DFT results

formula & symmetry & case & method & remark & result & expt. \\
\hline
FeCoRhPt & I-4m2 & - & DFT-r2SCAN & - & unscreened free-carrier plasma energy ħω_p 6.24 eV; minimum unscreened plasma energy over polarizations 6.09 eV; lowest plasmon energy 23.67 eV; quasi-static Q$_{LSPR}$ (−ε$_{1}$/ε$_{2}$) at 633 nm 0.06; α$_{s}$ (opaque sample) 34 %; fraction of daylight transmitted by a 10-nm-thick film 14 % & - \\
LaZr3F15 & R3m & electrons & HSE06 + spin-orbit coupling & The electrons are so heavy that they may hop rather than move in bands, which the calculation assumes & (PF/τ)_max (300 K) 4.8 ×10¹⁰ W/(m K² s); (PF/τ)_max (600 K) 4.1 ×10¹⁰ W/(m K² s); (PF/τ)_max (900 K) 3.9 ×10¹⁰ W/(m K² s) & - \\
Sr$_{4}$PbTe$_{4}$Se & Cm, no. 8 & - & DFT-PBEsol & - & static dielectric constant 21.9 & - \\
scheelite-type ScVO$_{4}$ & I4$_{1}$/a, no. 88 & - & DFT-PBEsol & - & lowest zone-center optical phonon frequency (negative if imaginary) 173.7 cm-1 & - \\
Hf$_{2}$BiN & P6$_{3}$/mmc, no. 194 & - & DFT-HSE06 & - & heat of formation -0.84 eV per atom & - \\
TiTlBr6 & R-3 & - & DFT-PBEsol & - & cell volume per atom 29.1 A^3/atom & - \\
ZnCr2O6 & C2/m & - & r2SCAN+U & - & phonon cutoff frequency 1037 cm-1; maximum longitudinal phonon frequency at the Gamma point 1031 cm-1; average phonon wavenumber 401 cm-1; Debye temperature from the mean lattice vibrational frequency 769 K; largest phonon band gap 80 cm-1; E$_{ZPE}$ 74.5 meV/atom & - \\
CsCl-type ThN & - & - & DFT-r2SCAN & - & modulus of elasticity in shear 91 GPa; Young's modulus E 232 GPa & - \\
Ca$_{2}$YCu & P4mm, no. 99 & - & DFT-r2SCAN & - & modulus of elasticity in shear 18.9 GPa; Young's modulus E 47.2 GPa; Poisson coefficient 0.25; mass per unit volume 3.17 g cm⁻³; bulk modulus (K) 31.4 GPa; universal anisotropic index 0.34 & - \\
Ca$_{9}$Sn$_{3}$N$_{2}$ & P-3m1, no. 164 & - & DFT-r2SCAN & - & N(E$_{F}$) including spin-orbit coupling 0.44 per eV per atom & - \\
ZnSiAs$_{2}$ (110) [I-42d]/CuInS$_{2}$ (110) [I-42d] interface & - & - & r2SCAN+rVV10 & - & interfacial separation energy per unit area 1.55 J/m2; distance between the closest film and substrate atoms 2.21 angstrom; interface dipole 0.05 eV & - \\
alpha-Li$_{3}$BO$_{3}$ & - & boron-site germanium & DFT-HSE06 & further charges may be stable & (+1/−1) thermodynamic transition level above the valence band edge 4.05 eV; (+1/−1) thermodynamic transition level below the conduction band edge 3.22 eV & - \\
CdSnSeTe & - & atomically thin sheet, under an in-plane biaxial strain of +2% & DFT-PBEsol & - & calculated E$_{gap}$ 0.46 eV & - \\
A15 Nb$_{3}$Sn & - & - & rVV10 & - & elastic constant C$_{33}$ 225 GPa; elastic constant C$_{44}$ 25.1 GPa; elastic constant C$_{66}$ 25.1 GPa & C44 39.6 GPa (300 K) \\
Sc3(SeO3)4F & P63 & - & DFT-r2SCAN & - & heat of formation -2.10 eV per atom & - \\
C$_{6}$H$_{10}$N$_{2}$Na$_{2}$O$_{10}$S$_{2}$Zn & P2$_{1}$/c, no. 14 & - & r2SCAN+rVV10 & - & occupation n_3d per Zn atom 10; centre of gravity of the occupied Zn 3d states with respect to the top of the valence band -3.89 eV; occupation n_2p per C atom 2.5; centre of gravity of the occupied C 2p states with respect to the top of the valence band -5.55 eV; occupation n_2p per O atom 4.9; centre of gravity of the occupied O 2p states with respect to the top of the valence band -3.53 eV & - \\
YMgPtAg & F-43m, no. 216 & - & DFT-r2SCAN & - & average Bader volume of Y 14.4 Å3; average Bader volume of Mg 6.5 Å3; average Bader volume of Pt 32.6 Å3; average Bader volume of Ag 25.4 Å3 & - \\
Ca$_{2}$CdCuGa$_{6}$ & C222, no. 21 & - & PET-MAD-S 1.6 (machine-learned potential) & - & cell volume per atom 19.5 A^3/atom & - \\
BiSb$_{3}$Te$_{6}$ & R-3m, no. 166 & - & r2SCAN + spin-orbit coupling & The undoped crystal's own electrons and holes change the coefficient by 10 μV/K or more up to 10¹⁸ per cm³ at 300 K, up to 10¹⁹ at 600 K and up to 10²⁰ at 900 K, and the second set's often at heavier doping and lower temperature too. Those values hang on the gap, and on giving electrons and holes the same relaxation time. r2SCAN usually makes a gap too narrow. HSE06 gives these bands a gap of 0.14 eV & thermopower of the undoped material at 300 K assuming DOS-proportional scattering -137 μV K⁻¹; thermopower of the undoped material at 600 K assuming DOS-proportional scattering -90 μV K⁻¹; thermopower of the undoped material at 900 K assuming DOS-proportional scattering -78 μV K⁻¹ & - \\
Hf$_{6}$MnGe$_{2}$ & P-62m, no. 189 & - & DFT-r2SCAN & - & magnetization 0.17 T; DOS spin polarization at E$_{F}$ 36 % & - \\
Ta4Mo3Mn & P4/mmm & - & DFT-r2SCAN & - & cell volume per atom 16.1 A^3/atom & - \\
Li$_{3}$CaCoN$_{3}$ & R-3, no. 148 & - & DFT-r2SCAN & - & calcium site moment 0.04 Bohr magnetons; cobalt site moment 2.27 Bohr magnetons; nitrogen site moment 0.33 Bohr magnetons & - \\
Cd4Zn4S7Se & P3m1 & - & PET-OMAD-S (machine-learned potential) & - & lowest zone-center optical phonon frequency (negative if imaginary) 19.51 cm-1 & - \\
MnFe2Si & Fm-3m & +1.6% biaxial strain in the (110) plane, other dimensions held & MVS & - & calculated E$_{gap}$ 0.00 eV & - \\